DFT results

Ni2AlO4 [Fd-3m] / DFT-r2SCAN / density 5.23 g/cm³ / energy above competing phases 57 meV/atom / cohesive energy 5.33 eV/atom / states at Fermi level 0.52 per eV per atom
cesium cadmium nitrite [R3, No. 146] / DFT-r2SCAN / formation energy -0.71 eV per atom
tellurium dibromide [P2_1/c, No. 14] / r²SCAN with spin-orbit coupling / spin splitting at the valence edge in r2SCAN 0.000 meV / Rashba coefficient of the valence edge in r2SCAN 0.00 eV Å / spin splitting at the conduction edge in r2SCAN 0.000 meV / Rashba coefficient of the conduction edge in r2SCAN 0.00 eV Å / valley splitting of the valence edge in r2SCAN 0.000 meV
L12 Ni3Ge [Pm-3m, No. 221], uniaxial ε_[111] = +2.4%, ε⊥ = 0 / DFT (LDA) (remark: doubtful) / density of states within about 0.2 eV of the Fermi level 0.477 states/eV per atom
SrLa2H4O2 [I4/mmm] / DFT-r2SCAN / density-of-states mass of the electrons 3.31 mₑ / electron mass in the lightest direction 1.20 mₑ / electron mass in the heaviest direction 31.63 mₑ / electrons' distance to the next band at their edge 0.11 eV / density-of-states mass of the holes 0.58 mₑ / hole mass in the lightest direction 0.54 mₑ
bromellite (beryllium oxide) / DFT (LDA) / volume 6.8 Å³ per atom [measured: volume 6.90 Å³/atom (diffraction)]
B2 potassium bromide / DFT-HSE06 / theoretical band gap 5.32 eV [measured: KBr (phase not stated): band gap 7.4 eV (from Wannier series limit, n=1 and 2 lines, optical exciton series)]
ordered ZnS0.5Se0.5 [P3m1, No. 156], +1.6% (0001) biaxial strain / Stillinger-Weber (force field) (remark: without LO-TO splitting) / highest zone-center phonon frequency 437 cm⁻¹
potassium [Im-3m, No. 229] / DFT-PBE / density of states within about 0.2 eV of the Fermi level 0.735 states/eV per atom / mean Fermi velocity 8.369 10⁵ m/s
yttrium monosilicide [Fm-3m, No. 225] / DFT-PBE / density 3.95 g/cm³ / energy above competing phases 385 meV/atom / cohesive energy 4.85 eV/atom / states at Fermi level 0.89 per eV per atom [measured: YSi (Cmcm): density 4.53 g/cm³ (X-ray)]
Li2IrAl [Fm-3m, No. 225] / DFT-PBE / volume 12.7 Å³ per atom
samarium oxysulfide [P-3m1, No. 164] / perturbation theory (PBEsol) / electronic permittivity, as AMSET was given it 5.4
NaMnCrBr6 [F-43m, No. 216] / r²SCAN+U / lead of parallel spins with both orders on one structure 32.2 meV per magnetic atom / change of the lead of parallel spins for each 1% more volume -0.52 meV per magnetic atom / excess volume of parallel spins over the opposed order -0.18 % / size of the moments with parallel spins over that in the opposed order 1.01
Li3As [P63/mmc] / DFT-PBEsol / density 2.533 g/cm³ / mean distance to the nearest neighbour 2.528 Å / lattice constant a 4.330 Å / lattice constant c 7.731 Å / mean distance from the As site to its 11 nearest neighbours 2.684 Å [measured: density 2.42 g/cm³ (hexagonal, calculated from crystal structure), a = 4.39, c = 7.81 Å (Na3As type)]
As3PTeS4 [P-1, No. 2] / r²SCAN+D4 / formation energy -0.12 eV per atom
AlSiCN [P3m1, No. 156] / r²SCAN+rVV10 / net magnetic moment 0.00 μB per atom